{"compound": "CsRbI2", "space_group": "P4/mmm", "method": "SCAN", "atomic volume [A^3/atom]": 54.4}
{"compound": "TiMoN2", "space_group": "Imm2, No. 44", "system": "(001)-plane biaxial strain: -0.8%", "method": "PBE", "atomic volume [A^3/atom]": 9.8}
{"compound": "Zr", "space_group": "Fm-3m, No. 225", "measured": "Zr (Im-3m): volume 23.72 Å³/atom (diffraction)", "method": "AM05", "atomic volume [A^3/atom]": 22.4}
{"compound": "B1 MgO", "measured": "volume 9.34 Å³/atom (296 K, diffraction)", "method": "SCAN", "atomic volume [A^3/atom]": 9.3}
{"compound": "RbHClF", "space_group": "R3m, No. 160", "method": "r²SCAN", "atomic volume [A^3/atom]": 27.2}
{"compound": "NeMoI3", "space_group": "P-6", "method": "r2SCAN+rVV10", "atomic volume [A^3/atom]": 35.4}
{"compound": "A15 Nb3Sn", "system": "at 9 GPa", "measured": "Nb3Sn (Pm-3n) at ambient pressure: volume 18.42 Å³/atom (diffraction)", "method": "PBEsol", "atomic volume [A^3/atom]": 17.4}
{"compound": "layered hexagonal MgMoN2", "system": "at 8 GPa", "measured": "MgMoN2 (P63/mmc) at ambient pressure: volume 9.68 Å³/atom (298 K, diffraction)", "method": "PET-OMat-S (machine-learned potential)", "atomic volume [A^3/atom]": 9.5}